Simulation summary

According to r²SCAN, PtPdNiMn (space group Pmmm) has an elastic constant C11 of 245 GPa, an elastic constant C12 of 158 GPa, an elastic constant C13 of 157 GPa, an elastic constant C22 of 247 GPa, an elastic constant C23 of 134 GPa and an elastic constant C33 of 260 GPa.
According to r²SCAN, the neutral germanium vacancy (VGe) in Co2SrGe2 (space group I4/mmm) (in the germanium-rich limit) has an unrelaxed defect formation energy of 3.15 eV and a change in net magnetic moment of 0.0 Bohr magnetons.
According to r²SCAN, IrRh15Fe4 (space group P4/mmm) has a mean Bader charge on iron atoms of 0.78 e, a mean Bader charge on rhodium atoms of -0.20 e and a mean Bader charge on iridium atoms of -0.13 e.
According to r²SCAN, face-centered cubic aluminium (absolute temperature 600 K) has a median mean free path of heat carriers of 4.8 nm, a median phonon group velocity (heat-carrying modes) of 3.5 km/s and a median lifetime of heat-carrying phonons of 1.1 ps.
At the r2SCAN+rVV10 level, amorphous Zr53Hf40La7 oxynitride with 50% N (remark: a learned potential made the glass) shows a mass per unit volume of 7.51 g/cc.
At the r²SCAN level, Sc2Ag2GeO6 (space group C2/m) shows an atomic volume of 14.0 Å³/atom.
At the r²SCAN level, In6Ca5 (space group Immm) shows an interband part of Im ε(ω) at a photon energy of 3 eV of 7.6 and an interband part of Im ε(ω) at a photon energy of 5 eV of 4.4.
At the r2SCANh level, zinc-blende GaP (space group F-43m) (remark: without LO-TO splitting) shows a highest-frequency Γ mode without LO–TO splitting of 364 cm-1. When it is measured, the highest zone-centre phonon is 367 cm⁻¹ (zinc blende, Raman spectroscopy).
At the r2SCAN+rVV10 level, Fm-3m CaO(100) on I4/mmm CaO2(001) shows a work of interfacial separation of 0.989 J/m^2, a minimum atom–atom distance between film and substrate of 2.31 angstrom and an interface dipole Δ of -0.953 eV.
According to rVV10, MnFe4Co2Pt (space group I4/mmm) has a heat of formation of 0.03 eV per atom.
According to HSE, ZrTi2C (space group P63/mmc) has an electronic density of states near the Fermi level (within about 0.2 eV) of 0.430 states/eV per atom.
At the EV93 level, Pb2SrO2I2 (space group C2/m) (+3% (001) biaxial strain) shows a calculated direct band gap of 2.839 eV.
At the r2SCAN+rVV10 level, C16H12BClN2 (space group P21) shows a n(C 2p) per atom summed over filled states of 2.7, a VBM-referenced center of mass of the occupied C 2p partial DOS of -5.69 eV, a n(H 1s) per atom summed over filled states of 0.6, a VBM-referenced center of mass of the occupied H 1s partial DOS of -6.98 eV, a n(B 2p) per atom summed over filled states of 1.5 and a VBM-referenced center of mass of the occupied B 2p partial DOS of -5.72 eV.
According to r²SCAN, Sc4SbPSe2 (space group P2/m) has a bare intraband plasma frequency ħω_p of 3.89 eV, a lowest bare plasma energy over all polarisations of 3.29 eV, a lowest plasmon excitation energy of 17.44 eV, an αs (opaque sample) of 60 %, a luminous transmittance of a 10 nm thick film of 45 % and a width of the hyperbolic frequency range of 0.09 eV.
According to r²SCAN, Ag2Pd2Mg (space group C2/m) has an optical dielectric constant (real part, 633 nm) of -6.2 and an ε2 at 633 nm of 10.
According to a dielectric-dependent hybrid with spin–orbit coupling, β-AlGaO3/β-Al0.5In0.5GaO3 on β-Ga2O3(010) (remark: this method failed a lab check: barrier for holes) has a valence-band offset (β-AlGaO3 minus β-Al0.5In0.5GaO3) of -0.235 eV.
At the HSE level, Pb on Ti's site in amorphous TiO2 (mean over sites) (remark: this method missed its lab check; a learned potential made the glass; only 1 of 6 sites gave a value) shows an E_vert(0→+1) referenced to the valence band maximum of 0.53 eV and an EC − Et, vertical transition 0 → +1 of 3.71 eV.
According to PET-OMat-S (machine-learned potential), Nb2WTaSi4Sb4 (space group I4mm) has a G_Hill of 83.91 GPa, an aggregate Young's modulus Y (VRH) of 207.5 GPa, an elastic modulus C11 of 279.2 GPa, an elastic modulus C12 of 44.18 GPa, an elastic modulus C13 of 77.08 GPa and an elastic modulus C33 of 226.7 GPa.
According to r²SCAN, Rh6HfY5 (space group Immm) has a mean Bader charge on yttrium atoms of 1.61 e, a mean Bader charge on hafnium atoms of 1.62 e and a mean Bader charge on rhodium atoms of -1.61 e.
At the r²SCAN level, Mg5Al2Sn (space group I4/mcm) shows an interband part of Im ε(ω) at a photon energy of 0.5 eV of 103, an interband part of Im ε(ω) at a photon energy of 0.75 eV of 81, an interband part of Im ε(ω) at a photon energy of 1 eV of 62, an interband part of Im ε(ω) at a photon energy of 1.25 eV of 48, an interband part of Im ε(ω) at a photon energy of 1.5 eV of 35 and an interband part of Im ε(ω) at a photon energy of 2 eV of 23.
According to r²SCAN, GaTaZrC (space group P-3m1) has an optical reflectivity at a wavelength of 589 nm of 46.86 %, an index of refraction at 589 nm of 3.546, a 589 nm extinction coefficient of 2.455, an index of refraction at 193 nm of 2.016 and a 193 nm extinction coefficient of 2.172.
At the r²SCAN level, stannite Cu2ZnGeSe4 (space group I-42m) (+3.6% shear strain between [001] and [100]) shows a lowest zone-center optical phonon frequency (negative if imaginary) of 62.20 cm-1.
According to r2SCAN+rVV10, vacancy-ordered double perovskite rubidium hexaiodoplatinate(IV) (remark: has imaginary modes; without LO-TO splitting) has a highest-frequency Γ mode without LO–TO splitting of 182 cm-1.
According to r2SCAN+rVV10, Np3NaK3Se8 (space group R-3m) has a Np-projected spin moment magnitude from a calculation with spin-orbit coupling of 2.88 Bohr magnetons and a total spin magnetic moment with spin-orbit coupling of 2.88 μB per formula unit.
At the r2SCAN+rVV10 level, CeTe (space group Fm-3m) shows an atomic volume of 32.9 Å³/atom. In experiments on it, the volume is 31.95 Å³/atom (diffraction).
At the r2SCAN+rVV10 shifted to the HSE06 gap level, ordered Cd0.75Zn0.25Se (space group P-43m) shows a refractive index extrapolated to infinite wavelength of 2.49, a high-frequency dielectric constant ε∞ of 6.20, an index of refraction at 589 nm of 2.72, a threshold energy for direct absorption of 1 per micrometer of 1.72 eV, a calculated absorption onset energy minus bandgap of 0.02 eV and a threshold energy for direct absorption of 10 per micrometer of 3.02 eV.
According to r²SCAN, RhMg2H5 (space group P4/nmm) has a theoretical density of 3.65 g/cc, a ΔE vs. competing phases of -24 meV/atom and a cohesive energy of 2.95 eV per atom.
According to GGA-PBEsol, Pb3SnO (space group Pm-3m) (on the lattice of Ca3SnO) has a lowest zone-center optical phonon frequency (negative if imaginary) of 46.31 cm-1.
According to r2SCAN+U, La3FeO7 (space group Cmcm) has a F_vib including zero-point energy at 50 K of 53 meV/atom, a F_vib including zero-point energy at 100 K of 50 meV/atom, a F_vib including zero-point energy at 200 K of 38 meV/atom, a F_vib including zero-point energy at 298 K of 18 meV/atom, a F_vib including zero-point energy at 600 K of -84 meV/atom and a F_vib including zero-point energy at 1000 K of -276 meV/atom.
At the r2SCAN+rVV10 level, a SiO2(101) [P41212]/AgAlS2(110) junction shows a minimum atom–atom distance between film and substrate of 1.72 angstrom.
At the HSE06 with spin–orbit coupling level, p-type transport in CaBa2O3 (space group P-3m1) shows a thermoelectric power (TEP) at room temperature with doping of 1e+18 per cubic centimetre of 736 μV K⁻¹, a thermoelectric power (TEP) at room temperature with doping of 1e+19 per cubic centimetre of 538 μV K⁻¹, a thermoelectric power (TEP) at room temperature with doping of 1e+20 per cubic centimetre of 341 μV K⁻¹ and a thermoelectric power (TEP) at room temperature with doping of 1e+21 per cubic centimetre of 162 μV K⁻¹.
According to GGA-PBEsol, GaIn2AsSb2 (space group P-4m2) (at 8 GPa) (remark: without LO-TO splitting) has a highest-frequency Γ mode without LO–TO splitting of 248 cm-1.